Laboratory data

TbAlNi (P-62m, Z = 3, diffraction) by measurement -> cell volume 163.9 Å³
Sc3TlC (Pm-3m, Z = 1, powder) by measurement -> cell volume 91.73 Å³
C2H4B4N (C2/c, Z = 8, 173 K, diffraction) by measurement -> cell volume 939.4 Å³
PuNi4 (C2/m, 30 atoms per cell, diffraction) by measurement -> cell volume 416.7 Å³
Cs2UO4 (I4/mmm, Z = 2, ceramic, 298 K, spark plasma sintered sample, powder XRD) by measurement -> cell volume 286.1 Å³
RbCaH3 (Pm-3m, 5 atoms per cell, experimental value quoted from Sato et al.) by measurement -> cell volume 94.01 Å³
Ba3ZnTa2O9 (perovskite, hexagonal cell, P-3m1, Z = 1, ceramic, sintered 1550 C, 2 h) by measurement -> cell volume 205.6 Å³
RbCeS2 (R-3m, hexagonal axes, 12 atoms per cell, 293 K, diffraction) by measurement -> cell volume 357.3 Å³
CuBiTeO (P4/nmm, 8 atoms per cell, powder) by measurement -> cell volume 155.4 Å³
ZnGa2Se4 (thiogallate, I-4, 14 atoms per cell) by measurement -> cell volume 332 Å³
FeAs2 (Pnnm, 6 atoms per cell, diffraction) by measurement -> cell volume 91.46 Å³
InAs (cubic, F-43m, 8 atoms per cell) by measurement -> cell volume 221.2 Å³
VP (anti-NiAs type, P63/mmc, Z = 2, 298 K) by measurement -> cell volume 54.42 Å³
UCoGa5 (P4/mmm, Z = 1) by measurement -> cell volume 120.7 Å³
Ta4AlC3 (α, 413 MAX phase, P63/mmc, Z = 2) by measurement -> cell volume 201.9 Å³
NdAlO3 (rhombohedral, R-3c, hexagonal axes, Z = 6, hexagonal cell) by measurement -> cell volume 316.3 Å³
BaSeO4 (Pnma, 24 atoms per cell, diffraction) by measurement -> cell volume 375.5 Å³
Pb2Br2CO3 (phosgenite type, P4/mbm, 32 atoms per cell) by measurement -> cell volume 633.3 Å³
TlMnF3 (Pm-3m, Z = 1, single crystal, 140 K, single-crystal X-ray diffraction) by measurement -> cell volume 76.06 Å³
AgF (rock salt, Fm-3m, 8 atoms per cell, single crystal, 100 K, single-crystal X-ray diffraction) by measurement -> cell volume 119.2 Å³
C6H4O2N2S3 (P21/c, 68 atoms per cell, 100 K, diffraction) by measurement -> cell volume 874.9 Å³
Cr5B3 (I4/mcm, Z = 4, diffraction) by measurement -> cell volume 293.8 Å³
MgBe2N2 (P-3m1, 5 atoms per cell, diffraction) by measurement -> cell volume 38.48 Å³
Sr3(PO4)2 (rhombohedral, R-3m, Z = 3, hexagonal axes) by measurement -> cell volume 497.7 Å³
YPO4 (xenotime, I41/amd, 24 atoms per cell) by measurement -> cell volume 285.4 Å³
Ba2CaMoO6 (tetragonal tilted double perovskite (a0a0c-), I4/m, Z = 2, 100 K, synchrotron X-ray powder diffraction) by measurement -> cell volume 292.6 Å³
CoFe2O4 (Fd-3m, Z = 8, powder XRD) by measurement -> cell volume 586.5 Å³
AgHgSI (Pmma, 16 atoms per cell) by measurement -> cell volume 465 Å³
TlCrF3 (tetragonal distorted perovskite, I4/mcm, Z = 4) by measurement -> cell volume 309.4 Å³
Bi2Pt (Pa-3, 12 atoms per cell, quoted from Wallbaum) by measurement -> cell volume 300.1 Å³
H11C5N3Cl2 (P21, Z = 2, 150 K, diffraction) by measurement -> cell volume 423.2 Å³
Rb2KMoF6 (Fm-3m, Z = 4, powder, X-ray diffraction) by measurement -> cell volume 707.3 Å³